Laboratory data

composition & method & unit-cell volume [Å³] \\
\hline
NiZn (CsCl type, Pm-3m, 2 atoms per cell) & experiment & 24.64 \\
TiAl3 (TiAl3 type, I4/mmm, 16 atoms per cell, face-centred tetragonal cell) & experiment & 253.8 \\
AgCd (β', CsCl type, Pm-3m, 2 atoms per cell, 298 K) & experiment & 36.93 \\
Ni21Sb2B6 (Cr23C6 type (tau), Fm-3m, Z = 4) & experiment & 1186 \\
PtSn2 (fluorite type (C1), Fm-3m, 12 atoms per cell, 298 K) & experiment & 265.8 \\
CdV2O4 (Fd-3m, Z = 8) & experiment & 657.6 \\
LaI2 (I4/mmm, 6 atoms per cell, diffraction) & experiment & 214.9 \\
Mg(OH)2 (brucite, P-3m1, 5 atoms per cell) & experiment & 40.99 \\
NaTl (Fd-3m, Z = 8, 289 K, X-ray diffraction) & experiment & 419.9 \\
Cu2P2O7 (C2/c, Z = 4, diffraction) & experiment & 480.5 \\
TeI (P-1, Z = 8, diffraction) & experiment & 614.6 \\
PuRh3 (Pm-3m, Z = 1, diffraction) & experiment & 64.43 \\
HoPdAl (P-62m, 9 atoms per cell, 295 K, XRD) & experiment & 175.8 \\
Yb2Ti2O7 (cubic pyrochlore, Fd-3m, 88 atoms per cell, 300 K, powder X-ray diffraction) & experiment & 1009 \\
Ni2In (B8_2, P63/mmc, 6 atoms per cell) & experiment & 78.45 \\
MnBi (NiAs type, P63/mmc, 4 atoms per cell, 300 K) & experiment & 97.5 \\
TeAuI (P21/c, Z = 4, diffraction) & experiment & 388.3 \\
H9PdC6N5 (P-1, Z = 2, 150 K, diffraction) & experiment & 420.8 \\
Sr2NbAlO6 (Fm-3m, Z = 4, experimental cell edge) & experiment & 472 \\
CH4O2N5 (P21/c, Z = 4, 173 K, diffraction) & experiment & 409.6 \\
Tl2Mo6Se6 (Tl2Mo6Se6 type, P63/m, Z = 1, single crystal, X-ray diffraction) & experiment & 308.7 \\
Mn2PdIn (F-43m, 16 atoms per cell, polycrystal, 295 K, X-ray diffraction) & experiment & 262 \\
YbPd3 (Pm-3m, 4 atoms per cell, diffraction) & experiment & 65.76 \\
Cs2TeBr6 (Fm-3m, Z = 4) & experiment & 1291 \\
ZnCr2S4 (Fd-3m, 56 atoms per cell, diffraction) & experiment & 992.1 \\
In5Bi3 (I4/mcm, 32 atoms per cell, X-ray powder diffraction) & experiment & 925.6 \\
PbI2 (hexagonal layered, P-3m1, Z = 1) & experiment & 125.5 \\
Sb2O3 (senarmontite (cubic), Fd-3m, Z = 16) & experiment & 1368 \\
C4H4Br (P21/c, 36 atoms per cell, 133 K, diffraction) & experiment & 417.5 \\
LaYbO3 (Pna21, Z = 4, diffraction) & experiment & 293 \\
KLiH4S2N2O6 (P21, Z = 2, diffraction) & experiment & 377.1 \\
NaUO3 (Pnma, Z = 4, diffraction) & experiment & 282.8 \\